DFT results

[HSEsol] KAgCl3 [P21/c]: magnetization M = 0.00 μB per atom
[HSE (33% exact exchange) defect energies in mass action] Zn-doped AlSb (10^17.55 cm⁻³) grown at 400 °C with an anion share of 0.3 (remark: an upper limit): log10 of the compensating charge concentration in cm⁻³ = 12
[PBEsol] NbVSi [P3m1]: lowest ω_opt(Γ) (< 0 if imaginary) = 169.3 1/cm
[revTPSS] zinc-blende CdS [F-43m], -1.2% biaxial strain in the (001) plane: CBM effective mass = 0.13 m0; vs lab value: unstrained CdS (hexagonal, P63mc): electron mass = 0.21 m_e
[GW (G0W0@PBE)] cubic Li₃Sb [Fm3̄m]: computed E_gap = 1.43 eV; vs lab value: band gap = 1.25 eV (β)
[r2SCAN] tetragonal BaHg₂F₆ [I4/mmm]: heat of formation = -2.43 eV atom⁻¹
[PBEsol] Li [Fm-3m]: volume = 20.0 Å^3/atom; vs lab value: volume = 21.35 Å³/atom (diffraction)
[r2SCAN] trigonal Li₅Ni₃Si₄ [P3̄m1]: mass density = 3.85 g/cm^3, energy relative to competing phases = 30 meV per atom, crystal binding energy relative to isolated atoms = 3.75 eV atom⁻¹, DOS(E_F) = 0.23 per eV per atom
[r²SCAN+U] monoclinic RbMnHfF₇ [Cm]: max. atomic moment = 4.23 μ_B, magnetisation μ_0M = 0.00 T, magnetic energy difference ΔE = E_other − E_FM (lowest-energy other order) = -8.1 meV per magnetic atom
[LDA] cubic LiBaF₃ [Pm3̄m], +1% uniaxial strain along [001]: energy difference ΔE with respect to the unstrained lattice = 0.558 meV per atom, uniaxial tensile stress (negative in compression) = 1.484 GPa
[PBEsol] tetragonal Al₃PSb₂ [I4̄m2], +3.38% shear strain between [001] and [100]: average nearest-neighbour interatomic distance = 2.528 Å, minimum first-shell coordination distance d_min of Sb = 2.620 Å, distance from Sb to its farthest first-shell neighbor = 2.651 Å
[r²SCAN+rVV10] monoclinic ordered Na₀.₅Li₁.₅ZnCl₄ [P2₁/m]: magnetization M = 0.00 μB per atom